We ran DFT (r2SCAN) on a Nb4BeSi(201) slab [P4/mcc, No. 124] and found that its work function is 3.87 eV. We ran vdW-DF-C09 on the (001) surface of Fe [Fm-3m] (3.4 Å film) and found that its work function is 4.66 eV. Experiment gives Fe (Im-3m) a work function of 4.4 eV ((001) face, approximate value). We ran DFT (r2SCAN) on a Ba3Sc2O7(103) slab [I4/mmm, No. 139] (ScO termination above O) and found that its work function is 4.66 eV. We ran DFT (r2SCAN) on the (103) surface of CrTh2N4 [I4/mmm] and found that its work function is 4.15 eV. We ran DFT-PBEsol on a Rh5Pt2(100) slab [I4/mmm, No. 139] (4.0 Å thick layer) and found that its work function is 4.80 eV. When the (001) surface of Mg5AgIn4 [P4/mmm] (ending in half a plane of Mg over In, Mg, In, Mg and Ag) is calculated with DFT (r2SCAN), the work function is 3.36 eV. When a Sr2Ir(110) slab [Fm-3m, No. 225] (7.6 Å thick layer) is calculated with rev-vdW-DF2, the work function is 2.96 eV. When a CrNi2Ir(001) slab [I-4m2, No. 119] (CrNi termination above NiIr) is calculated with DFT (r2SCAN), the work function is 4.58 eV. We ran DFT-PBEsol on a Mo2Ru5(11-20) slab [R-3m, No. 166] (5.4 Å thick layer) and found that its work function is 4.50 eV. When the (110) surface of Ti2Ni2AlBi [I-42d] (4.1 Å film) is calculated with DFT-PBEsol, the work function is 4.07 eV. We ran DFT (r2SCAN) on a Ru4Pt3(001) slab [I4/mmm, No. 139] and found that its work function is 5.32 eV. When the (010) surface of Ca3Y2GeS4 [C2/m] is calculated with DFT (r2SCAN), the work function is 3.18 eV. When a TiNbC(10-10) slab [P3m1, No. 156] (Ti termination above C) is calculated with DFT (r2SCAN), the work function is 3.24 eV. When the (10-10) surface of Zr2MoB6 [P6/mmm] (9.3 Å film) is calculated with SG4, the work function is 4.03 eV. When a sheet of HfZrTi2Se8 is calculated with DFT-PBEsol, the work function is 5.33 eV. We ran DFT (r2SCAN) on a cubic europium(II) fluoride(111) slab (F termination above Eu) and found that its work function is 1.62 eV. When the (110) surface of ScNi4Sn [F-43m] (ending in ScNi2Sn over 2 Ni) is calculated with DFT (r2SCAN), the work function is 3.97 eV. We ran DFT (r2SCAN) on a trivanadium pentoxide(001) slab [P2/c, No. 13] and found that its work function is 4.77 eV. When a copper bismuth oxide(100) slab [I4/mmm, No. 139] (3.9 Å thick layer) is calculated with DFT-PBEsol, the work function is 4.80 eV. Measurements on Bi2CuO4 (P4/ncc) find a work function of 5.79 eV (film, UPS secondary-electron cutoff). When a ScZn2(10-10) slab [P6_3/mmc, No. 194] (Sc2Zn termination above 2 Zn) is calculated with DFT (r2SCAN), the work function is 3.46 eV. When a hexagonal titanium diboride(10-11) slab is calculated with DFT (r2SCAN), the work function is 4.52 eV. Measurements on TiB2 (P6/mmm) find a work function of 4.08 eV (extrapolated to 0 K from linear high-temperature dependence). We ran DFT (r2SCAN) on the (100) surface of Y4Ag3Au [P4/mmm] (ending in half a plane of Y over Ag3Au) and found that its work function is 3.17 eV. When the (110) surface of CrZn4 [I4/m] (8.4 Å film) is calculated with DFT (r2SCAN), the work function is 4.15 eV. We ran DFT (r2SCAN) on a Sc6As5Te(010) slab [C2/m, No. 12] (2 As termination above 2 Sc) and found that its work function is 4.03 eV. We ran DFT (r2SCAN) on an ordered Hf0.5Zr0.5Ag(110) slab [P4mm, No. 99] (7.3 Å thick layer) and found that its work function is 4.17 eV. We ran SCAN+rVV10 on a Ba4Ga(001) slab [I4/m, No. 87] (12.5 Å thick layer) and found that its work function is 2.52 eV. We ran DFT (r2SCAN) on the (001) surface of BaYCoMnO5 [Pm] (ending in Ba over O) and found that its work function is 1.90 eV. We ran DFT (r2SCAN) on a Sc3Hf2Sb3(10-10) slab [P6_3/mcm, No. 193] and found that its work function is 3.38 eV. When a LiTi3O6(310) slab [C2/c, No. 15] is calculated with DFT (r2SCAN), the work function is 3.34 eV. We ran DFT (r2SCAN) on a Ca3Au4(10-11) slab [R-3, No. 148] (Au termination above Ca) and found that its work function is 3.01 eV. When a MnCu3(001) slab [I4/mmm, No. 139] (2 Cu termination above MnCu) is calculated with DFT (r2SCAN), the work function is 4.43 eV. We ran DFT (r2SCAN) on a NdCuIn(11-21) slab [P-62m, No. 189] (half a layer of CuIn termination above 2 Cu) and found that its work function is 3.57 eV.